Calculated properties

We ran DFT-HSE06 on CrCl2 (Pnnm) and found that its calculated band gap is 3.66 eV.
As measured, HgIn2S4 (Fd-3m) has a band gap of 2.0 eV (spinel). When spinel HgIn2S4 is calculated with TASK, the calculated band gap is 1.53 eV.
When La4P3Se (I4/mmm) is calculated with vdW-DF, the calculated band gap is 0.00 eV.
When Cs4PaSe4 (I-42m) is calculated with DFT-HSE06, the calculated band gap is 2.57 eV.
As measured, unstrained CaO (NaCl type, Fm-3m) has a band gap of 7.0 eV (approximate value). When CaO (+2% (110) biaxial strain, out-of-plane dimension fixed) is calculated with DFT-HSE06, the calculated band gap is 5.20 eV.
We ran DFT-HSE06 on Ra(BF4)2 (C2/m) and found that its calculated band gap is 10.41 eV.
We ran DFT-HSE06 on AuPSe (Pca21) and found that its calculated band gap is 0.71 eV.
When KAg2PSe4 (I-42m) is calculated with DFT-HSE06, the calculated band gap is 1.23 eV.
When C9H4Cl3IO (P-1) (at a pressure of 1.5 GPa) is calculated with DFT (LDA), the calculated band gap is 3.24 eV.
Experimentally, YB2C2 (P4/mbm) has a band gap of 0 eV (a metal, no gap). We ran rev-vdW-DF2 on YB2C2 (I4/mcm) and found that its calculated band gap is 0.00 eV.
When Ba4NiSe3 (I4/mmm) is calculated with DFT-HSE06, the calculated band gap is 1.71 eV.
When ordered GaAs0.125P0.375Sb0.5 (C2) is calculated with PBE0-1/3, the calculated band gap is 2.60 eV.
When C12H9BrN2O (P-1) is calculated with DFT-HSE06, the calculated band gap is 3.53 eV.
We ran DFT-PBEsol on Ba3B2Sn3O12 (P-62m) and found that its calculated band gap is 2.59 eV.
When ordered Si0.5Sn0.5 (P3m1) (under biaxial strain of -2.25% in the (0001) plane) is calculated with GLLB-SC, the calculated band gap is 0.71 eV.
We ran DFT-r2SCAN on Hf2ZrNbWC5 (P63mc) and found that its calculated band gap is 0.00 eV.
We ran DFT-r2SCAN on Sr2Pd4In3Bi (P-4m2) and found that its calculated band gap is 0.00 eV.
When ordered YTe0.5Se0.375S0.125 (R-3m) is calculated with DFT-HSE06, the calculated band gap is 0.00 eV.
We ran r²SCAN+rVV10 on GdErH2Br4 (P-6m2) (remark: 4f levels left out) and found that its calculated band gap is 3.27 eV.
Experimentally, AgAlSe2 (I-42d) has a band gap of 2.55 eV. We ran DFT-HSE06 on AgAlSe2 (P42/m) and found that its calculated band gap is 3.26 eV.
We ran v2-sregTM on Cu4Al (P213) (under biaxial strain of +2% in the (110) plane) and found that its calculated band gap is 0.00 eV.
When ordered FeAl1.5Ga0.5 (C2) (under biaxial strain of +1% in the (001) plane) is calculated with LAK, the calculated band gap is 0.49 eV.
When ordered K1.5Na0.5FeO4 (P-3m1) is calculated with DFT-HSE06, the calculated band gap is 3.43 eV.
When Pt7In3 (C2/m) ([010] axis strained uniaxially by +1.6%) is calculated with r²SCAN-L, the calculated band gap is 0.00 eV.
In experiments on MgMoO4 (C2/m), the band gap is 4.97 eV (single crystal, optical absorption edge). We ran r²SCANh on wolframite-type MgMoO4 (P2/c) and found that its calculated band gap is 3.79 eV.
We ran DFT-HSE06 on ordered LiTaSe0.5Te1.5 (P3m1) (at a pressure of 1 GPa) and found that its calculated band gap is 0.92 eV.
When CuInSiS4 (Cmcm) is calculated with DFT-HSE06, the calculated band gap is 0.83 eV.
We ran DFT-HSE06 on TeSe5 (C2) and found that its calculated band gap is 1.37 eV.
We ran GW (G₀W₀@r²SCAN) on ilmenite-type ZnSiO3 (R-3) and found that its calculated band gap is 6.90 eV.
When Cs2SnF6 (P-3m1) is calculated with DFT-HSE06, the calculated band gap is 8.00 eV.
We ran DFT-HSE06 on SrY2RhO6 (P21/c) and found that its calculated band gap is 1.87 eV.
When CsNa2YCl6 (R3) is calculated with DFT (LDA), the calculated band gap is 4.97 eV.